Calculated properties

Formula, Symmetry, Case, Functional, Remark, Result, observed
CaLaAsSe, R3m, -, r2SCAN+rVV10 and r2SCAN, -, position of the strongest infrared absorption band 170 cm-1; integrated intensity of the strongest infrared absorption band 835 km/mol; summed IR intensity ΣI_IR 1542 km/mol; frequency of the highest polar LO mode 248 cm-1, -
ordered Mg0.75Cd0.25O, Cmmm, absolute temperature 300 K, DFT-r2SCAN, -, "lattice heat conductivity 8.8 W/m-K; κL (isotopically pure) 9.1 W/m-K; phonon thermal conductivity κph in grains of size 100 nm 6.1 W/m-K; phonon thermal diffusivity Dph 2.8 mm²/s; CV 3.18 MJ/(m³ K); anharmonic linewidth/frequency (heat-capacity-weighted, %) 2.2", -
SrAu5, P6/mmm, -, DFT-r2SCAN, -, Sr 4d contribution to N(EF) in states per eV per Sr atom 0.37; Au 5d contribution to N(EF) in states per eV per Au atom 0.097, -
double perovskite Eu2NiMnO6, -, -, r2SCAN+U, -, ΔHf -2.51 eV/atom, -
Rb2NaZnF6, Fm-3m, -, DFT-r2SCAN, -, Vzz at the Rb nucleus 0.00 ×10²¹ V/m²; Vzz at the Na nucleus 0.00 ×10²¹ V/m²; Vzz at the Zn nucleus 0.00 ×10²¹ V/m²; Vzz at the F nucleus 12.8 ×10²¹ V/m²; EFG asymmetry parameter η at the F site 0.00, -
CuZn2Ta2O8, C2/c, -, DFT-HSE06, -, largest absolute integrated magnetization in any Cu atomic sphere 0.78 Bohr magnetons, -
"Ga0.75Al0.25N/Ga0.625In0.375N heterojunction, (0001) orientation, at the in-plane lattice constant of ZnO", -, -, HSE06 with spin–orbit coupling, this method failed a lab check: barrier for holes, ΔEv (Ga0.75Al0.25N relative to Ga0.625In0.375N) -0.426 eV, -
Mg5CuZn4, P4/mmm, -, DFT-r2SCAN, -, width of the hyperbolic region 0.00 eV; average imaginary part of the interband relative permittivity (800–2500 nm) 57, -
Rb2CeNpS6, Fm-3m, -, r2SCAN+rVV10, -, NN Np–S separation 2.52 Å; NN Ce–S separation 2.68 Å; NN Rb–S separation 3.68 Å, -
NaCl-type ytterbium(II) sulfide, -, -, DFT-r2SCAN, -, ratio of bulk modulus to shear modulus 1.22; longitudinal sound velocity 4.23 km/s; shear sound velocity 2.64 km/s; Debye sound velocity vD 2.91 km/s; Debye temp. 312 K; minimum lattice thermal conductivity 0.69 W/m-K, -
CsCl-type TiRh, -, -, MS2, -, mean atomic volume 14.8 Å3/atom, TiRh (P4/mmm): volume = 14.60 Å³/atom (diffraction)
MgHg3Se4, P-43m, (100) surface, r2SCAN+rVV10, may be polar, surface energy per unit area 1.34 J m-2, -